Tl3As2Br9 in Cm | HSE06 | calculated least direct gap: 2.54 eV | calculated band gap with spin-orbit coupling: 2.45 eV | calculated least direct gap with spin-orbit coupling: 2.49 eV
RhSnF7 in Pnna | HSE06 | calculated least direct gap: 3.81 eV
NaAg2PS4 in I-42m | HSE06 | calculated least direct gap: 3.20 eV | calculated band gap with spin-orbit coupling: 2.73 eV
KCuRuF6 in C2 | HSE06 | calculated least direct gap: 2.26 eV
Li2MnV2S6 in C2/m | HSE06 | calculated least direct gap: 0.23 eV
CsRuV2O8 in C2/m | HSE06 | calculated least direct gap: 2.22 eV
Sr2PtZrO6 in Fm-3m | HSE06 | calculated least direct gap: 3.58 eV | calculated band gap with spin-orbit coupling: 3.46 eV | calculated least direct gap with spin-orbit coupling: 3.49 eV
Ag2AlBO4 in I-4 | HSE06 | calculated least direct gap: 2.87 eV
RaAl2Sb2O7 in R32 | HSE06 | calculated least direct gap: 4.79 eV | calculated band gap with spin-orbit coupling: 4.50 eV | calculated least direct gap with spin-orbit coupling: 4.78 eV
BaSe (barium selenide) in Cmcm | HSE06 | calculated least direct gap: 2.58 eV [observed: BaSe (phase not stated): smallest direct gap 3.66 eV (2 K, at X)]
KInNbCl6 in P-31c | HSE06 | calculated least direct gap: 1.30 eV
SnO (tin monoxide) in I4/m | HSE06 | calculated least direct gap: 1.86 eV | calculated band gap with spin-orbit coupling: 1.61 eV | calculated least direct gap with spin-orbit coupling: 1.85 eV [observed: SnO (P4/nmm): smallest direct gap 2.27 eV, band gap 0.7 eV (indirect, approximate)]
C16H13BrO2 in P21 | HSE06 | calculated least direct gap: 3.46 eV | calculated band gap with spin-orbit coupling: 3.36 eV
Ba3CrTi2O9 in C2/m | r2SCAN+U | calculated least direct gap: 0.45 eV
PbO2 in C2/m | r2SCAN | calculated least direct gap: 0.16 eV | calculated band gap with spin-orbit coupling: 0.09 eV [observed: PbO2 (β, P42/mnm): optical gap 1.7 eV]
BaFe2(PO4)2 in P21/c | r2SCAN+U | calculated least direct gap: 3.23 eV [observed: BaFe2(PO4)2 (R-3): optical gap 1.5 eV (optical spectroscopy)]